Simulation summary

At the HSE level, thallium at the zirconium position (TlZr) in amorphous ZrO2 (remark: this method missed its lab check; a learned potential made the glass) shows a standard deviation over sites of the vertical level above valence band (charge 0 to -1) of 0.43 eV, a standard deviation over sites of the vertical level above valence band (charge -1 to 0) of 0.11 eV, a standard deviation over sites of the vertical level above valence band (charge -1 to -2) of 0.30 eV, a standard deviation over sites of the vertical level above valence band (charge -2 to -1) of 0.72 eV, a standard deviation over sites of the vertical level above valence band (charge -2 to -3) of 0.67 eV and a standard deviation over sites of the vertical level above valence band (charge -3 to -2) of 0.40 eV.

According to r²SCAN, NaCuZrS3 (Cmcm) has an energy above hull of 0.0 meV/atom, a cohesive energy of 4.67 eV/atom and a density of 3.87 g/cm³.

According to r²SCAN+SOC, a neutral Zr vacancy (site 2 of 3) in Zr5TiN6 (C2/m) (36-atom cell, from the pure elements) (remark: doubtful: it includes the strain energy of another functional's geometry) has a formation energy of 2.5 eV.

At the r²SCAN level, Th2PON (P3m1) shows an energy above hull of 0.0 meV/atom, a cohesive energy of 7.15 eV/atom, a density of 9.01 g/cm³ and a formation energy with spin-orbit coupling of -2.573 eV/atom.

At the r²SCAN level, Sr3In2Ga9 (Immm) shows a states at the Fermi level per eV per atom of its element (Sr 4d) of 0.32, a states at the Fermi level per eV per atom of its element (In 5s) of 0.085, a states at the Fermi level per eV per atom of its element (In 5p) of 0.29, a states at the Fermi level per eV per atom of its element (Ga 4s) of 0.068 and a states at the Fermi level per eV per atom of its element (Ga 4p) of 0.25.

At the r²SCAN level, Co3Ni4 (I4/mmm) shows a largest atomic moment of 1.99 μB, a magnetisation of 1.31 T, a size of the spin polarisation at Fermi level of 68 % and a lead of parallel spins over the best other order of 43 meV per magnetic atom.

According to r²SCAN, Hf2In3 (P4/m) has a field gradient Vzz (Hf) of -13.4 ×10²¹ V/m², a field gradient's asymmetry (Hf) of 0.87, a quadrupole coupling size (Hf) of 1089 MHz and a highest NQR line (Hf) of 214 MHz.

According to r²SCAN, WC-type NbN (at 2.5 GPa) has an elastic constant C33 of 825.7 GPa, an elastic constant C44 of 232.8 GPa, a Poisson's ratio (Hill average) of 0.225, a longitudinal speed of sound in a polycrystal of 8.896 km/s, a transverse speed of sound in a polycrystal of 5.302 km/s and an elastic Debye temperature of 791.1 K. Measurements on NbN (hexagonal epsilon-NbN, P63/mmc) at ambient pressure find a Poisson's ratio of 0.272 (ceramic, 300 K, ultrasonic interferometry), a longitudinal speed of sound of 8.77 km/s (ceramic, 300 K, ultrasonic interferometry) and a transverse speed of sound of 4.91 km/s (ceramic, 300 K, ultrasonic interferometry). Measurements on NbN (phase not stated) at ambient pressure find a Debye temperature of 309 K.

According to r²SCAN+rVV10, K2Ge2Se5 (P2_1/m) has an electron density of states mass of 0.59 m_e, an effective density of conduction states at 300 K of 1.1e+19 per cm³, a distance to the next conduction band of 0.22 eV, a hole mass of 2.6 m_e, a hole density of states mass of 5.8 m_e and an effective density of valence states at 300 K of 3.5e+20 per cm³.

At the GGA-PBEsol level, MnCo4Pd4 (I4/mmm) (on the lattice of MnCo4Ni4) shows a mean distance to the nearest neighbour of 2.370 Å and a mean distance from the Pd site to its 12 nearest neighbours of 2.485 Å.

At the HSEsol+SOC level, the (110) surface of YPdNiIn (F-43m) (7.0 Å film) (remark: doubtful: it includes the strain energy of another functional's geometry) shows a surface energy of 1.2 J/m2.

At the r²SCAN+rVV10 level, TlAuSe (Pmma) shows a field gradient Vzz (Tl) of 15.8 ×10²¹ V/m², a field gradient's asymmetry (Tl) of 0.21, a field gradient Vzz (Se) of -20.6 ×10²¹ V/m² and a field gradient's asymmetry (Se) of 0.21.

At the r²SCAN+rVV10 level, the (010) surface of PdN2Se (Cmcm) (ending in 2 N over Se) shows a surface energy of 0.1 J/m2.

According to GGA-PBEsol, ZnRh3 (P-6m2) has a formation energy of -0.1 eV/atom.

According to r²SCAN, Mn3Fe2Ge3 (P6_3/mcm) has a shear modulus of 48.5 GPa, a Young's modulus of 127 GPa, a Poisson ratio of 0.31, a density of 7.51 g/cm³, a hydrostatic bulk modulus of 112 GPa and a universal anisotropy index of 1.6.

At the r²SCAN with spin–orbit coupling level, Cr2P2O7 (C2/m) shows a magnetic anisotropy constant of 1.06 MJ/m³ and a magnetic anisotropy energy of 0.43 meV per magnetic atom.